Values from experiment

## Mg2Ge (Fm-3m, Z = 4)
Experimental results
volume of the unit cell: 259.4 Å³, or 21.62 Å³ per atom

## K2CuSO4Cl2 (orthorhombic Pnma, Pnma, 40 atoms per cell, single crystal, Pnma setting, single-crystal X-ray diffraction)
Experimental results
volume of the unit cell: 765.6 Å³, or 19.14 Å³ per atom

## Th3Si2 (tetragonal, P4/mbm, 10 atoms per cell)
Experimental results
volume of the unit cell: 255 Å³, or 25.50 Å³ per atom

## ZnB4O7 (Cmcm, 48 atoms per cell)
Experimental results
volume of the unit cell: 364.2 Å³, or 7.59 Å³ per atom

## Ba2LiCu3O6 (Fmmm, Z = 8, diffraction)
Experimental results
volume of the unit cell: 1352 Å³, or 14.09 Å³ per atom

## Pb2CS2O6 (Pnma, Z = 4, diffraction)
Experimental results
volume of the unit cell: 657.4 Å³, or 14.94 Å³ per atom

## Ga2CuSe3O10 (Pmna, Z = 4, 173 K, diffraction)
Experimental results
volume of the unit cell: 838 Å³, or 13.09 Å³ per atom

## MnSb2O6 (trigonal chiral P321, P321, 27 atoms per cell, single crystal, 50 K, single-crystal neutron diffraction)
Experimental results
volume of the unit cell: 315.6 Å³, or 11.69 Å³ per atom

## BeSe (zincblende, F-43m, 8 atoms per cell)
Experimental results
volume of the unit cell: 133.4 Å³, or 16.68 Å³ per atom

## AsH4NO2 (P21/c, 32 atoms per cell, 293 K, diffraction)
Experimental results
volume of the unit cell: 313.5 Å³, or 9.80 Å³ per atom

## Mg3Gd (BiF3 type, Fm-3m, 16 atoms per cell)
Experimental results
volume of the unit cell: 392.9 Å³, or 24.55 Å³ per atom

## Ca(OH)2 (CdI2 type, P-3m1, Z = 1)
Experimental results
volume of the unit cell: 54.91 Å³, or 10.98 Å³ per atom